lithium thallium manganese bromide (LiTl$_{3}$Mn$_{2}$Br$_{9}$) (P$\bar{3}$m1, trigonal) was studied in r2SCAN+U+rVV10, where its formation energy equals -1.08 eV/atom.
Within r²SCAN, benitoite-type TiBaSi$_{3}$O$_{9}$ is found to have a formation energy of -3.20 eV/atom.
Within LDA, In3AlSb2As2 (R3m) (remark: doubtful: it includes the strain energy of another functional's geometry) is found to have a formation energy of -0.16 eV/atom.
Within r²SCAN, cerium thorium oxide (CeThO$_{4}$) (P4/mmm, tetragonal) is found to have a formation energy of -3.95 eV/atom.
lithium calcium fluoride (LiCa$_{4}$F$_{10}$) (C2/m, monoclinic) was studied in r²SCAN, where its formation energy equals -3.79 eV/atom.
C17H12Cl4N2O4 (P-1) was studied in r2SCAN+rVV10, where its formation energy equals -0.25 eV/atom.
the Ta-Ti-Ru compound TaTi$_{2}$Ru$_{3}$ (P4/mmm, tetragonal) was studied in PET-OMAD-S (machine-learned potential), where its formation energy equals -0.61 eV/atom.
barium tin nitride (BaSn$_{2}$N$_{2}$) (R$\bar{3}$m, rhombohedral) was studied in SevenNet-l3i5+D3(BJ) (machine-learned potential), where its formation energy equals -0.29 eV/atom.
the Ni-Pd-Pt-Al compound NiPdPtAl (I$\bar{4}$m2, tetragonal) was studied in r²SCAN, where its formation energy equals -0.61 eV/atom.
Within HSE06, WTiCN (Pmn2$_{1}$, orthorhombic) (remark: doubtful: it includes the strain energy of another functional's geometry) is found to have a formation energy of -0.65 eV/atom.
Within r²SCAN, the Pr-Co-Al compound Pr$_{2}$Co$_{2}$Al (Immm, orthorhombic) is found to have a formation energy of -0.12 eV/atom.
In the lab, YbAs (Fm-3m) shows a formation enthalpy of -61.8 kcal/mol (NaCl structure). Within optB86b-vdW, rock-salt YbAs is found to have a formation energy of -1.20 eV/atom.
radium cadmium phosphide (RaCd$_{2}$P$_{2}$) (P$\bar{3}$m1, trigonal) was studied in r2SCAN+rVV10, where its formation energy equals -0.68 eV/atom.
the Zr-In-Ga compound Zr$_{3}$In$_{2}$Ga (P4/mmm, tetragonal) was studied in PBEsol, where its formation energy equals -0.46 eV/atom.
In experiments on WO3 (P21/c), the formation enthalpy is -842.9 kJ/mol. Within r²SCAN, tungsten oxide (WO$_{3}$) (Pbcm, orthorhombic) is found to have a formation energy of -2.31 eV/atom.
CdCu$_{2}$GeSe$_{2}$Te$_{2}$ (Fmm2, orthorhombic) was studied in PBEsol, where its formation energy equals -0.21 eV/atom.
Within r²SCAN, the Sr-Y-Ir compound SrY$_{3}$Ir (P2$_{1}$/m, monoclinic) is found to have a formation energy of -0.39 eV/atom.
Within r²SCAN, Ti2MnCoRh2Al2 (P-4m2) is found to have a formation energy of -0.76 eV/atom.
Within r2SCAN+U, Ga2CrO5 (C2/m) is found to have a formation energy of -2.10 eV/atom.
Within WC, the Ru-Ga-Al compound RuGa$_{2}$Al$_{6}$ (P$\bar{6}$2m, hexagonal) (remark: doubtful: it includes the strain energy of another functional's geometry) is found to have a formation energy of -0.20 eV/atom.
SrTeF6 (C2/m) was studied in r²SCAN, where its formation energy equals -2.87 eV/atom.
Within r²SCAN, Th2Ru2Tl (Cmmm) is found to have a formation energy of -0.48 eV/atom.
rhodium palladium boride (Rh$_{3}$PdB$_{2}$) (C2/m, monoclinic) was studied in r²SCAN, where its formation energy equals -0.30 eV/atom.
KScGeBr3Cl3 (P1) was studied in PBEsol, where its formation energy equals -1.62 eV/atom.
Within PBEsol, ScZrN2 (P4/mmm) is found to have a formation energy of -2.03 eV/atom.
Ag$_{5}$Cl$_{2}$F$_{5}$ (P$\bar{1}$, triclinic) was studied in r²SCAN, where its formation energy equals -1.06 eV/atom.
Within revTPSS, MnRhPdGa (F-43m) (remark: doubtful: it includes the strain energy of another functional's geometry) is found to have a formation energy of -0.53 eV/atom.
Within r²SCAN, LaAgCdP2 (P3m1) is found to have a formation energy of -0.84 eV/atom.
Within LDA, AlNb$_{4}$C$_{3}$ MAX phase is found to have a formation energy of -0.64 eV/atom.
Experimentally, ZnS (phase not stated) has a formation enthalpy of -206 kJ/mol (298 K). Within r²SCAN, 8H-ZnS (P6$_{3}$mc, hexagonal) is found to have a formation energy of -0.98 eV/atom.
Within r²SCAN, cobalt manganese chromium selenide (CoMnCr$_{4}$Se$_{8}$) (F$\bar{4}$3m, cubic) (remark: not the ground state) is found to have a formation energy of -0.80 eV/atom.
NaCu2LaP2 (P-3m1) was studied in BLYP (remark: doubtful: it includes the strain energy of another functional's geometry), where its formation energy equals -0.73 eV/atom.